Calculations on TiMnRuGa in F-43m, no. 216 with DFT (r2SCAN) yield a modulus of rigidity of 52.5 GPa, a Young's modulus of elasticity of 141 GPa, a ν of 0.34, a theoretical density of 8.11 g/cm3, a bulk modulus of 146 GPa and a universal anisotropy index (5G_V/G_R + K_V/K_R − 6) of 6.2. Calculations on SnS monolayer/ZrC(100) with r²SCAN+rVV10 (remark: the sheet didn't stay whole) yield an unrelaxed work of separation W_sep of 0.842 J m-2, an out-of-plane spacing between the 2D layer and the electrode of 2.88 Å, a WF of the contact of 4.03 eV and a vacuum level shift on adding the 2D layer of 0.318 eV. With Boltzmann equation in PET-MAD, on a structure that the potential relaxed and DFT didn't, with Y's mass set to 45, we obtain for yttrium vanadate (YVO₄) in I4₁/amd, no. 141 (temperature: 300, grain: 20, mass of: Y, mass: 45.0) a mean phonon thermal conductivity for 20 nm grains at 300 K from the Boltzmann transport equation with a machine-learned interatomic potential and a modified mass for one atomic species of 5.45 W m-1 K-1. Calculations on chalcopyrite cadmium germanium diarsenide with DFT (r2SCAN) yield a theoretical density of 5.492 g/cm3, a mean nearest-neighbour distance of 2.498 Å, an a of 5.985 Å, a length of lattice vector c of 11.31 Å and a mean distance d_avg of the 4 nearest atoms from the As site of 2.548 Å. In the lab, it shows a density of 5.6 g/cm³ (crystalline state) and a = 5.943, c = 11.217 Å (chalcopyrite, 298 K). With r²SCAN+rVV10, we obtain for Ba3HfS5 in I4/mcm a cell volume per atom of 28 Å³ per atom. Calculations on orthorhombic perovskite strontium metaplumbate with hybrid DFT (HSE06) yield a calculated VBM–CBM gap of 1.4 eV. When it is measured, the band gap is 1.76 eV (optical). Calculations on indium monoantimonide (InSb) in Cmcm, no. 63 (+1.2% biaxial strain in the (010) plane) with DFT (PBEsol) (remark: doubtful: it relaxed to a cell whose proportions differ from the given one's by over 8%) yield an average DOS within approximately ±0.4 eV of the Fermi level of 0.385 states/eV per atom, a strain-induced change in total energy of 2.557 meV per atom and an average of the two in-plane principal stresses (tension taken as positive) of 1.207 GPa. Calculations on Rb2PuO3 in C2/m with hybrid DFT (HSE06) yield a calculated direct gap E_g^dir of 2.82 eV. With r²SCAN, of the electrons alone, at long wavelengths, we obtain for Li₂TiS₃ in Fddd, no. 70 a birefringence δ of 0.360 and a refractive index of 3.017. With DFT (r2SCAN), we obtain for MgSbAsO₆ in P-31c, no. 163 an elastic stiffness C11 of 338 GPa, an elastic stiffness C12 of 140 GPa, an elastic stiffness C13 of 58.1 GPa, an elastic stiffness C33 of 171 GPa, an elastic stiffness C44 of 60.4 GPa and an elastic stiffness C15 of -5.2 GPa. With HSE06+SOC, we obtain for holes in LaMg2TaN4 in Pmn21 a (PF/τ)_max (300 K) of 12 ×10¹⁰ W/(m K² s), a (PF/τ)_max (600 K) of 28 ×10¹⁰ W/(m K² s) and a (PF/τ)_max (900 K) of 38 ×10¹⁰ W/(m K² s). With DFT (PBEsol), we obtain for Sc₄SbTe₄ in C2/m, no. 12 (-3% uniaxial strain along [001]) a min. optical phonon freq. at Γ (imag. as negative) of 62.45 cm-1. Calculations on cubic sodium tetraselenoantimonate with r²SCAN and r²SCAN+rVV10 (remark: signs depend on the cell's orientation) yield a r41 Pockels coefficient of -5.29 pm/V. With DFT (PBEsol), we obtain for ScInOSe₂ in P4/nmm, no. 129 a cell volume per atom of 20 Å³ per atom. Calculations on LaYNi₄Si₄ in Cmmm, no. 65 with DFT (r2SCAN) yield an enthalpy of formation of -0.8 eV/atom. With r²SCAN and r²SCAN+rVV10, we obtain for WMoS₄ in Amm2, no. 38 a max. EO coefficient r_ij of 0.39 pm/V, a max. electro-optic FOM (n³r) of 19.9 pm/V and a largest electro-optic n³r normalised to the permittivity along the field of 1.48 pm/V.